Calculated properties

Compound	Symmetry	System	experimental value	Functional	Remark	Result
BaPt2SbAs	No. 11	-	-	DFT (r2SCAN)	-	Vzz at the Ba nucleus -4.20 ×10²¹ V/m²; asymmetry parameter η of the Ba EFG tensor 0.32; magnitude of the Ba quadrupole coupling constant 24.0 MHz; maximum barium nuclear quadrupole resonance (NQR) frequency 12.2 MHz; Vzz at the Sb nucleus 6.61 ×10²¹ V/m²; asymmetry parameter η of the Sb EFG tensor 0.05
Mn2SnS4	No. 74	-	-	DFT (r2SCAN)	-	formation energy per atom -0.84 eV per atom
WNi7	No. 187	-	-	PBEsol+SOC	-	calculated Eg 0.00 eV
RuCu7H6	Fm-3m	-	-	DFT (r2SCAN)	-	atomic volume 8.0 Å³/atom
gadolinium manganite	No. 62	-	-	HSEsol	-	formation energy per atom -2.90 eV per atom
PtSn(NH3)4Cl6	No. 64	-	-	r²SCAN+rVV10	-	energy above the convex hull 33 meV atom⁻¹; cohesion energy 3.42 eV per atom; theoretical density 2.99 g cm⁻³; formation enthalpy with spin-orbit coupling -0.724 eV per atom
Cs2KNaSn4	No. 63	-	-	DFT (r2SCAN)	-	atomic volume 42.5 Å³/atom
LiAgBaF6	No. 149	-	-	DFT (r2SCAN)	-	mean combined spin moment of each Ag atom and the polarization it induces 2 Bohr magnetons
monoclinic hafnium oxide	-	Sc substituting for Hf paired with Li in an interstitial position	-	PBE0	some electrons of Sc_Hf–Li_i(-1) may be the host's own; at or just beyond a band edge in HSE06	E(-/2-) - E_VBM 6.10 eV; E_CBM - E(-/2-) 0.35 eV
delafossite silver chromite	No. 166	-	-	r²SCAN+U	-	first-order pressure coefficient of the electronic gap 9.5 meV/GPa; calculated volumetric deformation potential of the energy gap -1.50 eV; calculated dE_g^dir/d ln V 0.13 eV; d ln M/d ln V 0.28; bulk modulus 158 GPa
TaVO4	No. 14	at 600 K	-	r²SCAN+U	-	median mean free path Λ of thermal energy carriers 8.4 nm; median velocity of the phonons responsible for heat conduction 3.2 km/s; median lifetime of heat-carrying phonons 2.5 ps
Tl3H2F	No. 71	at 1.5 GPa	-	optB88-vdW	-	lowest Γ-point phonon frequency excluding acoustic modes (imaginary reported as negative) -801.4 cm^-1
ZrWIr6	No. 123	-	-	r²SCAN+rVV10	-	atomic volume 14.9 Å³/atom
barium indate	No. 121	-	-	DFT (r2SCAN)	-	electronic part of the relative permittivity (εel) 4.14; ε0 − ε∞ 12.1; optical refractive index 2.04; refractive index anisotropy (Δn) 0.032; normal-incidence reflectance below the band gap 0.116; clamped-ion polarisability 19.1 Å³ per formula unit
Ca4ZrTi3Si4O20	No. 2	-	-	DFT (r2SCAN)	-	atomic volume 11.8 Å³/atom
Y3Mg3RhPtCu	No. 174	-	-	DFT (r2SCAN)	-	average net Bader charge per Y atom 1.58 e; average net Bader charge per Mg atom 1.34 e; average net Bader charge per Rh atom -2.89 e; average net Bader charge per Pt atom -2.84 e; average net Bader charge per Cu atom -3.02 e
CaMnTa2N4	No. 63	-	-	DFT (r2SCAN)	-	calcium 3d density of states at the Fermi energy per eV per calcium atom 0.008; manganese 3d density of states at the Fermi energy per eV per manganese atom 0.086; tantalum 5d density of states at the Fermi energy per eV per tantalum atom 0.097; nitrogen 2p density of states at the Fermi energy per eV per nitrogen atom 0.019
Ti4ON	No. 43	spin-orbit: if heavy	-	DFT (r2SCAN)	-	phonon-limited resistivity at 300 K along the most conductive direction (r2SCAN, with any spin-orbit correction) 26.62 micro-ohm cm; ρ_max/ρ_min over directions (r2SCAN, SOC-corrected where applicable) 2.83; phonon-limited resistivity at 77 K from the Ziman formula (r2SCAN, including any spin-orbit correction) 3.93 micro-ohm cm; relative increase in electron-phonon resistivity with temperature at 300 K in r²SCAN (spin-orbit correction included, if any) 0.423 % per K; Drude momentum relaxation time of electrons at 300 K in r2SCAN, with any spin-orbit coupling correction included 10.9 fs; Drude plasma frequency from r2SCAN, SOC-corrected where applicable 3.13 eV
AgAlTeSe	No. 9	p-type carriers	-	r²SCAN+SOC	-	thermopower at 900 K for a doping level of 1e+18 cm⁻³ 705 μV K⁻¹; thermopower at 900 K for a doping level of 1e+19 cm⁻³ 508 μV K⁻¹; thermopower at 900 K for a doping level of 1e+20 cm⁻³ 317 μV K⁻¹; thermopower at 900 K for a doping level of 1e+21 cm⁻³ 151 μV K⁻¹
GaAl7N8	Cm	-	-	r²SCAN shifted to the HSE06 gap	-	static index of refraction (electronic only) 2.02; electronic part of the relative permittivity (εel) 4.08; refractive index at 589 nm 2.06; birefringence in the long-wavelength limit 0.034; birefringence (λ = 589 nm) 0.038; V-number 42
sodium titanium disulfide	No. 164	-	NaTiS2 (R-3m): volume 17.87 Å³/atom (diffraction)	revTPSS	-	atomic volume 18.0 Å³/atom
monolayer ZrS2 contacted by NiTe2	-	-	-	r²SCAN+rVV10	-	rigid work of separation 0.295 J m⁻²; interlayer distance 3.305 angstrom; contact work function 4.648 eV; vacuum level shift on adding the 2D layer 0.684 eV
tetragonal calcium titanate	No. 140	mobile electrons	-	r²SCAN+SOC	-	largest ratio of power factor to scattering time at 300 K 30 ×10¹⁰ W/(m K² s); largest ratio of power factor to scattering time at 600 K 66 ×10¹⁰ W/(m K² s); largest ratio of power factor to scattering time at 900 K 100 ×10¹⁰ W/(m K² s)
Rb2Cr3As3	No. 38	-	-	DFT (r2SCAN)	-	Rb 4p electron count per atom (filled states) 6.0; rubidium 4p band centre (filled states only, Fermi level at zero) -12.45 eV; Cr 3d electron count per atom (filled states) 5.0; chromium 3d band centre (filled states only, Fermi level at zero) -2.07 eV; As 4s electron count per atom (filled states) 1.7; arsenic 4s band centre (filled states only, Fermi level at zero) -10.71 eV
Sn3W2O9(0001) surface	No. 176	-	-	DFT (r2SCAN)	-	surface ionization energy 7.51 eV
Cu2Sb-type MnFeAs(100) surface	-	top layer half a layer of MnFeAs, then MnFeAs	-	DFT (r2SCAN)	-	local magnetic moment of the topmost Mn atoms 3.84 Bohr magnetons; local magnetic moment of the topmost Fe atoms 2.93 Bohr magnetons
SnGe	P3m1	at 3 GPa	-	hybrid DFT (HSE06)	-	near-Fermi-level density of states (DOS, window half-width ≈ 0.2 eV) 0.068 states/eV per atom
h-boron nitride	-	at 600 K	-	r²SCAN+rVV10	-	κL along a 180 W m-1 K-1; κph ∥ b 180 W m-1 K-1; lattice thermal conductivity along the c axis 3.7 W m-1 K-1
W2Be17	No. 166	-	-	DFT (r2SCAN)	-	ħω_p 3.97 eV; RMS Fermi velocity 4.41 ×10⁵ m/s; ρ·λ 15.5 ×10⁻¹⁶ Ω m²; minimum plasma frequency 3.87 eV; maximum plasma energy ħω_p 4.16 eV; ρλ along the most favorable axis 14.8 ×10⁻¹⁶ Ω m²
Pa2AsN2	P-3m1	-	-	DFT (r2SCAN)	-	magnetization M 0.19 Bohr magnetons per atom
VPdAu	No. 59	2 + 2 superlattice	-	DFT (PBEsol)	-	atomic volume 14.7 Å³/atom
DyCo3B2	No. 191	-	-	DFT (r2SCAN)	-	absorption cross section per unit volume of a small sphere in water from 400 to 700 nm 16 μm²/μm³; absorption cross section per unit volume of a small sphere in water from 700 to 1350 nm 4.7 μm²/μm³